Computed values

crystal  symmetry  system  expt.  theory  result
L12 Tl3La  #221  -  -  PET-OMAD-S (machine-learned potential)  frequency of the lowest Γ-point optical mode (negative values denote imaginary frequencies) 55.32 cm^-1; linear CTE α_avg (300 K) 24.69 ppm/K; mode-averaged Grüneisen parameter at room temperature 2.382; Cp at room temperature 104.08 J/(mol K); entropy at 298.15 K 224.04 J/(mol K)
Pt2Li  #227  -  -  PET-OMAD-S (machine-learned potential)  frequency of the lowest Γ-point optical mode (negative values denote imaginary frequencies) 36.46 cm^-1; linear CTE α_avg (300 K) 6.076 ppm/K; mode-averaged Grüneisen parameter at room temperature 1.199; Cp at room temperature 71.37 J/(mol K); entropy at 298.15 K 109.26 J/(mol K)
antifluorite lithium oxide (Li2O)  -  -  linear thermal expansion coefficient = 33.6 10⁻⁶/K (300 to 1280 K, mean linear coefficient), heat capacity = 54.1 J/(mol K) (298 K), standard entropy = 38 J/(mol K) (cubic)  DFT-PBE  frequency of the lowest Γ-point optical mode (negative values denote imaginary frequencies) 423.9 cm^-1; linear CTE α_avg (300 K) 21.62 ppm/K; mode-averaged Grüneisen parameter at room temperature 1.440; Cp at room temperature 54.93 J/(mol K); entropy at 298.15 K 38.58 J/(mol K)
Au2Na  #227  -  -  DFT-PBEsol  frequency of the lowest Γ-point optical mode (negative values denote imaginary frequencies) 59.82 cm^-1; linear CTE α_avg (300 K) 15.34 ppm/K; mode-averaged Grüneisen parameter at room temperature 1.964; Cp at room temperature 75.42 J/(mol K); entropy at 298.15 K 131.64 J/(mol K)
rosiaite-type strontium metaantimonate (SrSb2O6)  -  -  -  DFT-PBEsol  frequency of the lowest Γ-point optical mode (negative values denote imaginary frequencies) 125.1 cm^-1; linear CTE α_avg (300 K) 6.069 ppm/K; mode-averaged Grüneisen parameter at room temperature 0.746; Cp at room temperature 169.29 J/(mol K); entropy at 298.15 K 179.46 J/(mol K)
antifluorite lithium sulfide (Li2S)  #225  at a pressure of 5 GPa  Li2S (Fm-3m) at ambient pressure: standard entropy = 61 J/(mol K) (298 K)  DFT-PBEsol  frequency of the lowest Γ-point optical mode (negative values denote imaginary frequencies) 396.0 cm^-1; linear CTE α_avg (300 K) 14.31 ppm/K; mode-averaged Grüneisen parameter at room temperature 1.082; Cp at room temperature 60.24 J/(mol K); entropy at 298.15 K 52.38 J/(mol K)
L12 Pt3Sn  Pm-3m  at 3 GPa  -  PET-OMAD-S (machine-learned potential)  frequency of the lowest Γ-point optical mode (negative values denote imaginary frequencies) 94.96 cm^-1; linear CTE α_avg (300 K) 11.08 ppm/K; mode-averaged Grüneisen parameter at room temperature 2.805; Cp at room temperature 99.76 J/(mol K); entropy at 298.15 K 168.80 J/(mol K)
Zn2SeTe  R3m  -  -  PET-OMAD-S (machine-learned potential)  frequency of the lowest Γ-point optical mode (negative values denote imaginary frequencies) 43.50 cm^-1; linear CTE α_avg (300 K) 8.939 ppm/K; in-plane (⊥ c) coefficient of linear thermal expansion at room temperature 5.471 ppm/K; linear thermal expansivity along c at room temperature 15.88 ppm/K; mode-averaged Grüneisen parameter at room temperature 0.926; Cp at room temperature 96.24 J/(mol K)